- monolayer TiS3 on Sb(01-12): r2SCAN+rVV10 unrelaxed work of adhesion 0.370 J/m2, sheet-to-surface distance 3.398 Å, work function Φ of the contact 4.341 eV, vacuum level shift on adding the 2D layer 0.668 eV
- Ni2Mn2Th5N9 in Immm, orthorhombic: r2SCAN+rVV10 formation energy per atom -1.40 eV atom⁻¹
- Ge2As2Se5 in P-3m1, trigonal: r2SCAN+rVV10 Ge 4s electron count per atom (filled states) 1.9, centre of gravity of the occupied Ge 4s states with respect to the top of the valence band -7.05 eV, Ge 4p electron count per atom (filled states) 2.0, As 4s electron count per atom (filled states) 1.9, centre of gravity of the occupied As 4s states with respect to the top of the valence band -10.67 eV, As 4p electron count per atom (filled states) 2.7
- Nb2C in P-3m1, trigonal: GGA-PBEsol volume 13.8 Å3/atom
- TaW2GeSi5 in C2, monoclinic: r²SCAN (remark: with spin-orbit coupling) energy above the lowest-energy combination of other phases 114 meV atom⁻¹
- InGa2AlS6 in C2/c, monoclinic: HSE computed energy gap 2.28 eV
- ScZrFeCo in F-43m, cubic: r²SCAN unscreened free-carrier plasma energy ħω_p 3.41 eV, lowest bulk plasmon energy 14.27 eV, αs (opaque sample) 44 %, visible light transmission (VLT) through a 10 nm film 24 %, absorptive part ε2 of the interband dielectric function averaged from 800 to 2500 nm 32
- Ti3AlC in Pm-3m, cubic: r²SCAN volume-normalized absorption cross section of a small nanosphere in water (400–700 nm) 10 μm²/μm³, volume-normalized absorption cross section of a small nanosphere in water (700–1350 nm) 4.9 μm²/μm³
- Nb2CrPd9 in P4/mmm, tetragonal: r²SCAN density of electronic states at εF 0.28 per eV per atom
- NaRhO2 in P63/mmc, hexagonal: r2SCAN+rVV10 magnetic moment per atom 0.00 μB/atom
- Cu2HgSnTe3Se in Cm: r2SCAN with spin–orbit coupling (remark: The undoped crystal's own electrons and holes change the coefficient by 10 μV/K or more up to 10²⁰ per cm³ at 300 K, up to 10²⁰ at 600 K and up to 10²⁰ at 900 K, and the second set's often at heavier doping and lower temperature too. Those values, of which some even have their sign reversed, hang on the overlap, and on giving electrons and holes the same relaxation time. r2SCAN can close a real gap. HSE06 gives these bands a gap of 0.15 eV) intrinsic σ/τ along the most conductive axis at 300 K 7.5 ×10¹⁸ per Ω m s, intrinsic σ/τ along the most conductive axis at 600 K 9.6 ×10¹⁸ per Ω m s, intrinsic σ/τ along the most conductive axis at 900 K 13 ×10¹⁸ per Ω m s, undoped electrical conductivity normalised by relaxation time τ (second principal axis, 300 K) 6.4 ×10¹⁸ per Ω m s, undoped electrical conductivity normalised by relaxation time τ (second principal axis, 600 K) 8.0 ×10¹⁸ per Ω m s, undoped electrical conductivity normalised by relaxation time τ (second principal axis, 900 K) 11 ×10¹⁸ per Ω m s
- La3O3Se(11-23) slab in R-3, rhombohedral: r²SCAN r2SCAN molecular adsorption energy of H2 -0.07 eV
- Sc5Ni4Ir in P4/mmm: r²SCAN DOS(EF) (with SOC) 0.56 per eV per atom, cohesive energy Ec including the spin-orbit interaction 5.07 eV atom⁻¹
- Ce2N2H in P-3m1, trigonal: HSE maximum absolute site-projected moment within Ce spheres 0.52 μ_B
- CsAgZnSe2 in I-4m2, tetragonal: HSE03+SOC volume 27.8 Å3/atom
- La5AgS8 in I-4, tetragonal, free carriers (electrons): HSE06 with spin–orbit coupling Seebeck coefficient at 600 K and a carrier concentration of 1e+18 cm⁻³ -554 uV/K, Seebeck coefficient at 600 K and a carrier concentration of 1e+19 cm⁻³ -357 uV/K, Seebeck coefficient at 600 K and a carrier concentration of 1e+20 cm⁻³ -174 uV/K, Seebeck coefficient at 600 K and a carrier concentration of 1e+21 cm⁻³ -75 uV/K
- Sr2CoAuN in P4/mmm, tetragonal: r²SCAN interband imaginary permittivity ε″ at 3 eV 7.7, interband imaginary permittivity ε″ at 5 eV 4.9
- NaBiHf2O6 in Imm2, -1% uniaxial strain along [001]: vdW-DF3-opt1 volume 13.1 Å3/atom
- 4H-Ge(0001) slab in P63/mmc, hexagonal, terminated by Ge over Ge, pattern: 2 of 2 that end so, from the bulk band edges: r²SCAN surface electron affinity χ 4.51 eV; vs measured: Ge (cubic, Fd-3m): surface electron affinity 4 eV
- Cs2CdBrCl3 in Immm, orthorhombic: HSE computed energy gap 4.05 eV
- α-PbO2-type GeO2, As_Ge, in the growth that favours it most: r2SCAN with HSE06 band edges (remark: further charges may be stable) formation energy with the Fermi level at midgap -0.23 eV
- Ti4V2Zn3C3 in C2/c, monoclinic: r²SCAN electric field gradient (EFG) Vzz at vanadium nuclei 2.10 ×10²¹ V/m², EFG asymmetry parameter η at the V site 0.12, magnitude of the V quadrupole coupling constant 2.64 MHz, highest zero-field quadrupole resonance frequency of the V nuclei 0.565 MHz
- ZrSnTe4 in Cmc21, orthorhombic: r2SCAN+rVV10 shortest Te–Te distance 2.73 Å, minimum Sn–Te interatomic distance 2.83 Å, minimum Zr–Te interatomic distance 2.99 Å
- Li2MnF6 in P-3m1, trigonal: r2SCAN+U (remark: without LO-TO splitting) highest phonon wavenumber at q = 0 (without LO–TO splitting) 693 1/cm
- Cu2HgSiTeS3 in Cm, monoclinic, V_Cu, in the growth that favours it most: r2SCAN with HSE06 band edges (remark: further charges may be stable) formation energy E_f of the defect with charge -1 for a Fermi level at the top of the valence band 0.89 eV
- FePt4Ni4 in I4/mmm, (100) surface, 7.8 Å film: HSE (remark: doubtful: the cells may be in different spin or electronic states, so their differences needn't come from the stated change) work function φ 4.66 eV
- ZnSe, In_Zn–V_Zn center: HSE (remark: the host may rearrange around In_Zn–v_Zn(+1)) pair binding energy (positive = bound) for (In_Zn–V_Zn)^• formed from In_Zn^• + V_Zn^× 0.27 eV
- KYb2F7 in Cmmm, orthorhombic: r²SCAN volume 16.3 Å3/atom; vs measured: KYb2F7 (P2): volume 15.93 Å³/atom (diffraction)
- La3MnFeS7 in P63, hexagonal: r²SCAN mean combined spin moment of each Mn atom and the polarization it induces 4.89 μ_B, mean combined spin moment of each Fe atom and the polarization it induces 4.9 μ_B
- ZnNi4O5 in C2/m, monoclinic: r²SCAN shear modulus 94 GPa, Young's modulus 246 GPa
- RaCu3O4 in Cmmm: r2SCAN+U magnetic moment per atom 0.00 μB/atom
- SrSc2S4(100) slab in Pnma, orthorhombic: r²SCAN surface ionization potential 5.02 eV